At the r2SCAN level, LaCrGe3 in P63/mmc, hexagonal shows a ΔE_hull of 4 meV per atom, a crystal binding energy relative to isolated atoms of 4.31 eV atom⁻¹, a DOS at E_F of 0.27 per eV per atom, an unenhanced Sommerfeld coefficient γ of 3.15 mJ/(mol K²) and a calculated density of 6.85 g/cc.

At the r2SCAN level, YbOSe in P4/nmm, tetragonal shows a ΔE_hull of 98 meV per atom, a crystal binding energy relative to isolated atoms of 4.86 eV atom⁻¹, a DOS at E_F of 1.40 per eV per atom, an unenhanced Sommerfeld coefficient γ of 9.90 mJ/(mol K²), a calculated density of 7.74 g/cc and a formation energy per atom including spin-orbit coupling of -2.429 eV atom⁻¹.

At the r2SCAN level, MgHfPt6 in P4/mmm, tetragonal shows a ΔE_hull of 0.0 meV per atom, a crystal binding energy relative to isolated atoms of 6.19 eV atom⁻¹, a DOS at E_F of 0.67 per eV per atom, an unenhanced Sommerfeld coefficient γ of 12.64 mJ/(mol K²), a calculated density of 18.28 g/cc and a formation energy per atom including spin-orbit coupling of -0.894 eV atom⁻¹.

According to r2SCAN, SrRhGe2 in Cmcm has a ΔE_hull of 49 meV per atom, a crystal binding energy relative to isolated atoms of 4.44 eV atom⁻¹, a DOS at E_F of 0.45 per eV per atom, an unenhanced Sommerfeld coefficient γ of 4.28 mJ/(mol K²) and a calculated density of 6.60 g/cc.

According to r2SCAN, Ni3Zn2B in C2/m, monoclinic has a ΔE_hull of 0.0 meV per atom, a crystal binding energy relative to isolated atoms of 4.13 eV atom⁻¹, a DOS at E_F of 0.42 per eV per atom, an unenhanced Sommerfeld coefficient γ of 5.94 mJ/(mol K²) and a calculated density of 8.46 g/cc.

At the r2SCAN level, Sr2Pt5Si3 in Ibam, orthorhombic shows a ΔE_hull of 19 meV per atom, a crystal binding energy relative to isolated atoms of 5.57 eV atom⁻¹, a DOS at E_F of 0.36 per eV per atom, an unenhanced Sommerfeld coefficient γ of 8.5 mJ/(mol K²), a calculated density of 10.86 g/cc and a formation energy per atom including spin-orbit coupling of -0.946 eV atom⁻¹.

According to r2SCAN, ordered Zr0.25Ti0.75Ir in P4/mmm, tetragonal has a ΔE_hull of 42 meV per atom, a crystal binding energy relative to isolated atoms of 6.97 eV atom⁻¹, a DOS at E_F of 0.50 per eV per atom, an unenhanced Sommerfeld coefficient γ of 2.38 mJ/(mol K²), a calculated density of 13.33 g/cc and a formation energy per atom including spin-orbit coupling of -0.927 eV atom⁻¹.

At the r2SCAN level, ScGaAl in Pnma, orthorhombic shows a ΔE_hull of 4 meV per atom, a crystal binding energy relative to isolated atoms of 4.07 eV atom⁻¹, a DOS at E_F of 0.63 per eV per atom, an unenhanced Sommerfeld coefficient γ of 4.41 mJ/(mol K²) and a calculated density of 4.36 g/cc.

At the r2SCAN level, La2PtIn3 in P63/mmc, hexagonal shows a ΔE_hull of 131 meV per atom, a crystal binding energy relative to isolated atoms of 4.21 eV atom⁻¹, a DOS at E_F of 0.48 per eV per atom, an unenhanced Sommerfeld coefficient γ of 6.72 mJ/(mol K²), a calculated density of 9.17 g/cc and a formation energy per atom including spin-orbit coupling of -0.750 eV atom⁻¹.

At the r2SCAN level, SrNi2AsP in I4mm, tetragonal shows a ΔE_hull of 62 meV per atom, a crystal binding energy relative to isolated atoms of 4.27 eV atom⁻¹, a DOS at E_F of 0.61 per eV per atom, an unenhanced Sommerfeld coefficient γ of 7.20 mJ/(mol K²) and a calculated density of 5.89 g/cc.

According to r2SCAN+rVV10, Bi-IV has a ΔE_hull of 123 meV per atom, a crystal binding energy relative to isolated atoms of 2.42 eV atom⁻¹, a DOS at E_F of 0.45 per eV per atom, an unenhanced Sommerfeld coefficient γ of 1.07 mJ/(mol K²), a calculated density of 10.95 g/cc and a formation energy per atom including spin-orbit coupling of 0.141 eV atom⁻¹. Experiment gives Bi (R-3m) a cohesive energy of 207.1 kJ/mol (atomisation enthalpy at 298 K) and a Sommerfeld coefficient of 0.008 mJ/(mol K²). Experiment gives Bi (native bismuth, R-3m) a density of 9.8 g/cm³.

At the r2SCAN+rVV10 level, YTe2 in Immm shows a ΔE_hull of 21 meV per atom, a crystal binding energy relative to isolated atoms of 4.51 eV atom⁻¹, a DOS at E_F of 0.31 per eV per atom, an unenhanced Sommerfeld coefficient γ of 2.19 mJ/(mol K²), a calculated density of 6.27 g/cc and a formation energy per atom including spin-orbit coupling of -1.394 eV atom⁻¹.

According to r2SCAN, La5Ge3C in P63/mcm has a ΔE_hull of 97 meV per atom, a crystal binding energy relative to isolated atoms of 5.05 eV atom⁻¹, a DOS at E_F of 0.96 per eV per atom, an unenhanced Sommerfeld coefficient γ of 20.43 mJ/(mol K²) and a calculated density of 6.23 g/cc.

According to r2SCAN, CaPtSbO6 in P-31c, trigonal has a ΔE_hull of 59 meV per atom, a crystal binding energy relative to isolated atoms of 4.63 eV atom⁻¹, a DOS at E_F of 0.49 per eV per atom, an unenhanced Sommerfeld coefficient γ of 10.35 mJ/(mol K²), a calculated density of 6.36 g/cc and a formation energy per atom including spin-orbit coupling of -1.606 eV atom⁻¹.

According to r2SCAN, Pd6Cu2Ge in C2/m, monoclinic has a ΔE_hull of 38 meV per atom, a crystal binding energy relative to isolated atoms of 4.25 eV atom⁻¹, a DOS at E_F of 0.39 per eV per atom, an unenhanced Sommerfeld coefficient γ of 8.37 mJ/(mol K²) and a calculated density of 10.92 g/cc.

At the r2SCAN level, Zr5Al4 in P63/mcm, hexagonal shows a ΔE_hull of 64 meV per atom, a crystal binding energy relative to isolated atoms of 5.21 eV atom⁻¹, a DOS at E_F of 0.68 per eV per atom, an unenhanced Sommerfeld coefficient γ of 14.40 mJ/(mol K²) and a calculated density of 5.24 g/cc.

According to r2SCAN, Sm3Pt7Sb4 in C2/m, monoclinic (remark: 4f levels left out) has a ΔE_hull of 29 meV per atom, a DOS at E_F of 0.44 per eV per atom, an unenhanced Sommerfeld coefficient γ of 14.4 mJ/(mol K²), a calculated density of 13.27 g/cc and a formation energy per atom including spin-orbit coupling of -0.943 eV atom⁻¹.

According to r2SCAN, La2FeCuC in P4/mmm has a ΔE_hull of 69 meV per atom, a crystal binding energy relative to isolated atoms of 4.92 eV atom⁻¹, a DOS at E_F of 0.58 per eV per atom, an unenhanced Sommerfeld coefficient γ of 6.80 mJ/(mol K²) and a calculated density of 6.45 g/cc.

At the r2SCAN level, Sc4Pt7Si2 in Pbam, orthorhombic shows a ΔE_hull of 0.0 meV per atom, a crystal binding energy relative to isolated atoms of 6.28 eV atom⁻¹, a DOS at E_F of 0.38 per eV per atom, an unenhanced Sommerfeld coefficient γ of 11.7 mJ/(mol K²), a calculated density of 12.61 g/cc and a formation energy per atom including spin-orbit coupling of -1.237 eV atom⁻¹.

At the r2SCAN level, HfNi3 in R-3m, rhombohedral shows a ΔE_hull of 0.0 meV per atom, a crystal binding energy relative to isolated atoms of 5.58 eV atom⁻¹, a DOS at E_F of 0.24 per eV per atom, an unenhanced Sommerfeld coefficient γ of 2.28 mJ/(mol K²), a calculated density of 11.7 g/cc and a formation energy per atom including spin-orbit coupling of -0.504 eV atom⁻¹. As measured, HfNi3 (P63/mmc) has a formation enthalpy of -200 kJ/mol.

At the r2SCAN level, TiCrSi2 in Pbam, orthorhombic shows a ΔE_hull of 50 meV per atom, a crystal binding energy relative to isolated atoms of 4.87 eV atom⁻¹, a DOS at E_F of 0.53 per eV per atom, an unenhanced Sommerfeld coefficient γ of 5.04 mJ/(mol K²) and a calculated density of 4.86 g/cc.

At the r2SCAN level, LaMgAgSi2 in I-4m2, tetragonal shows a ΔE_hull of 18 meV per atom, a crystal binding energy relative to isolated atoms of 4.08 eV atom⁻¹, a DOS at E_F of 0.41 per eV per atom, an unenhanced Sommerfeld coefficient γ of 4.80 mJ/(mol K²) and a calculated density of 5.32 g/cc.

At the r2SCAN+rVV10 level, Sr4GaP4 in P42/nmc, tetragonal shows a ΔE_hull of 77 meV per atom, a crystal binding energy relative to isolated atoms of 3.91 eV atom⁻¹, a DOS at E_F of 0.57 per eV per atom, an unenhanced Sommerfeld coefficient γ of 12.06 mJ/(mol K²) and a calculated density of 3.72 g/cc.

According to r2SCAN, La2Ni3AgSn4 in P-4m2, tetragonal has a ΔE_hull of 34 meV per atom, a crystal binding energy relative to isolated atoms of 4.32 eV atom⁻¹, a DOS at E_F of 0.50 per eV per atom, an unenhanced Sommerfeld coefficient γ of 11.8 mJ/(mol K²), a calculated density of 8.11 g/cc and a formation energy per atom including spin-orbit coupling of -0.544 eV atom⁻¹.